Simulation summary

With r2SCAN+rVV10, we obtain for osmium tetrabromide (OsBr$_{4}$) (space group Pbca) an average volume per atom of 27.6 Å^3/atom.
With HSE06, we obtain for Hg substituting for Zn in SrPt2ZnIn (space group I-4m2) (1 in 5) a substitutional energy of 0.48 eV.
With MACE-MPA-0+D3(BJ) (machine-learned potential), we obtain for CaMgVI$_{6}$ (calcium magnesium vanadium iodide) (space group P312) (-1% biaxial strain in the (0001) plane) a lowest zone-center optical phonon frequency (negative if imaginary) of 46.22 cm-1.
Calculations on CH4 (space group I-43m) (at 0.5 GPa) with vdW-DF-C09 yield a lowest zone-center optical phonon frequency (negative if imaginary) of 238.8 cm-1.
With r²SCAN, we obtain for the Ga 2p core level of Rh4Zn2GaGe (space group P4/mmm) (reference: gallium, in space group 64) a Fermi-referenced E$_{B}$ of 1116.61 eV, a core-electron binding energy shift (ΔCEBE) of 0.21 eV, an initial-state contribution to the core-level shift of -0.16 eV and a core-hole screening contribution to the binding energy shift of 0.38 eV.
With HSE06+SOC, we obtain for In0.1875Al0.8125As0.25Sb0.75/Al0.9375Ga0.0625Sb on GaSb(110) a VBO (In$_{0.1875}$Al$_{0.8125}$As$_{0.25}$Sb$_{0.75}$ − Al$_{0.9375}$Ga$_{0.0625}$Sb) of -0.106 eV, a calculated band gap of In$_{0.1875}$Al$_{0.8125}$As$_{0.25}$Sb$_{0.75}$ of 1.466 eV and a calculated band gap of Al$_{0.9375}$Ga$_{0.0625}$Sb of 1.399 eV.
Calculations on a Nb-on-Li antisite defect in lithium hexachloroniobate (LiNbCl$_{6}$) (space group R$\bar{3}$) with r2SCAN+rVV10 with HSE06 band edges (remark: further charges may be stable; The perfect crystal gains by a distortion that a defect or a carrier set off in another calculation, so it is probably unstable at 0 K, and these numbers are for the undistorted form) yield a spectral width of the emission at T = 300 K (h⁺ capture, initial q = +3) of 0.55 eV.
With r²SCAN, we obtain for AuS$_{2}$Br$_{2}$ (space group P$\bar{1}$) a r2SCAN band gap without spin-orbit coupling of 0.76 eV.
With LDA+SOC, we obtain for intermetallic Co$_{4}$Ni (space group Immm) (+2.4% biaxial strain in the (100) plane) a D(E) averaged from about 0.2 eV below to about 0.2 eV above E$_{F}$ of 1.230 states/eV per atom, a highest spin magnetic moment among all atomic sites of 1.630 Bohr magnetons and a magnitude of the largest atomic orbital magnetic moment of 0.076 Bohr magnetons.
Calculations on LiFeMoO4Cl (space group P21/m) with HSE06 yield a largest unsigned sphere-projected magnetic moment among iron sites of 3.40 Bohr magnetons.
Calculations on CeTe$_{2}$S (space group Cmcm) with r2SCAN+rVV10 yield an enthalpy of formation of -1.40 eV/atom.
Calculations on Ni$_{5}$SiS$_{2}$ (space group I4/mmm) with r2SCAN+rVV10 yield a PDOS(E$_{F}$) of nickel 3d orbitals per eV per atom of Ni of 0.44, a PDOS(E$_{F}$) of silicon 3p orbitals per eV per atom of Si of 0.14 and a PDOS(E$_{F}$) of sulfur 3p orbitals per eV per atom of S of 0.35.
With HSE06, we obtain for In$_{2}$AlNAs$_{2}$ (space group P3m1) a C33 of 162.4 GPa, a C44 of 29.15 GPa, a polycrystalline Poisson's ratio ν (Hill average) of 0.317, a Vickers hardness H$_{V}$ from an empirical formula of 4.903 GPa, a longitudinal sound velocity v$_{l}$ (polycrystalline) of 4.757 km s⁻¹ and an aggregate shear-wave velocity V$_{S}$ of 2.465 km s⁻¹.
Calculations on Pt2GeSi2 (space group P21/m) with r²SCAN yield a plasma frequency of 4.80 eV, an rms band velocity at the Fermi level of 6.97 ×10⁵ m/s, a ρ·λ of 15.8 ×10⁻¹⁶ Ω m², an ω$_{p}$,min of 3.16 eV, a maximum plasma frequency of 5.49 eV and a resistivity × MFP along the best axis of 12.3 ×10⁻¹⁶ Ω m².
Calculations on intermetallic Sc$_{2}$RhPd (space group P4/mmm) with r²SCAN yield an average volume per atom of 17.2 Å^3/atom.
With r²SCAN, we obtain for K$_{3}$Mg(CO$_{3}$)(PO$_{4}$) (space group Pmmn) an E$_{hull}$ of 0.0 meV atom⁻¹, a crystal binding energy relative to isolated atoms of 5.07 eV/atom and a calculated density of 2.76 g/cm^3.
With r2SCAN+rVV10, we obtain for C$_{12}$H$_{36}$Cl$_{2}$MoP$_{4}$ (space group I$\bar{4}$2m) a V$_{zz}$(Cl) of 9.91 ×10²¹ V/m², a Cl quadrupolar asymmetry parameter η$_{Q}$ of 0.15, a Cl quadrupolar coupling constant C$_{Q}$ (absolute value) of 19.6 MHz and a frequency of the uppermost Cl NQR line of 9.82 MHz.
With PET-OMat-S (machine-learned potential), we obtain for intermetallic Mn$_{5}$Zn (space group Cmmm) a lowest zone-center optical phonon frequency (negative if imaginary) of 147.3 cm-1.
As measured, Fe2Mo3O8 (P63mc) has a band gap of 1.0 eV (polar hexagonal A2Mo3O8 (kamiokite type), single crystal, optical transmittance). With LAK, we obtain for Fe$_{2}$Mo$_{3}$O$_{8}$ (iron molybdenum oxide) (space group P6$_{3}$mc) a calculated E$_{gap}$ of 0.21 eV.
With r²SCAN, we obtain for intermetallic Ca$_{2}$Au$_{3}$Al$_{4}$Sn (space group P$\bar{4}$m2) an average Bader volume per Ca atom of 14.6 Å^3, an average Bader volume per Au atom of 35.9 Å^3, an average Bader volume per Al atom of 10.5 Å^3 and an average Bader volume per Sn atom of 29.8 Å^3.
With r²SCAN, we obtain for Zr$_{2}$Ni$_{2}$InSb (zirconium nickel indium antimonide) (space group Pm) an energy offset between the first and second valence bands of 0.07 eV.
With HSE06, we obtain for intermetallic LaCuGa (space group Imm2) a D(E) averaged from about 0.4 eV below to about 0.4 eV above E$_{F}$ of 0.435 states/eV per atom.
With PBEsol, we obtain for P at the O position (next to 5 Li and 1 Nb) in lithium orthoniobate (Li$_{3}$NbO$_{4}$) (space group I$\bar{4}$3m) (1 in 16) a total spin magnetic moment of the cell of 1 Bohr magnetons and a highest spin magnetic moment among all atomic sites of 0.424 Bohr magnetons.
With r²SCAN, we obtain for intermetallic Y$_{3}$Ag$_{2}$Al$_{3}$ (space group Cmcm) a lightness (L*) of 77, a redness (a*) of -1, a CIELAB b* of 13 and a CIELAB chroma C* of 13.
With r2SCAN+U, we obtain for LiTiMoO$_{4}$ (lithium titanium molybdenum oxide) (space group Cmcm) a hole effective mass along [010] of 4.1 m_e, a hole effective mass along c of 4.8 m_e and an effective mass of holes in the a direction of 5.0 m_e.
Calculations on the (110) surface of zinc-blende BP (space group F-43m) with r²SCAN yield an E$_{surf}$ of 2.08 J/m².
Measurements on unstrained WS2 (3R, R3m) find an optical gap of 2.07 eV. With HSE06+D3, we obtain for 3R-tungsten disulfide (space group R3m) (-2.4% uniaxial strain along [1-100]) a calculated E$_{gap}$ of 1.76 eV.
Calculations on YLu2Sc3Pd6 (space group Immm) with r²SCAN yield a d$_{max}$ from Y to its first coordination shell of 2.963 Å.
With r²SCAN, we obtain for MgGaAs (magnesium gallium arsenide) (space group Cmcm) a compression modulus of 64 GPa.
With r2SCAN+rVV10, we obtain for Pmmn TaNi3(001) on P63/mmc WS2(0001) a minimum atom–atom distance between film and substrate of 2.17 Å and an interface dipole potential step ΔV of 0.24 eV.
Calculations on ScHf$_{4}$P$_{5}$ (scandium hafnium phosphide) (space group R$\bar{3}$m) with r²SCAN yield an elastic constant C$_{11}$ of 245 GPa, an elastic constant C$_{12}$ of 72.0 GPa, an elastic constant C$_{13}$ of 103 GPa, an elastic constant C$_{33}$ of 214 GPa, an elastic constant C$_{44}$ of 117 GPa and an elastic constant C$_{14}$ of 42.4 GPa.
With r2SCAN+rVV10, we obtain for C$_{2}$H$_{5}$O$_{5}$P (space group P2$_{1}$2$_{1}$2$_{1}$) an energy offset between the first and second valence bands of 0.00 eV.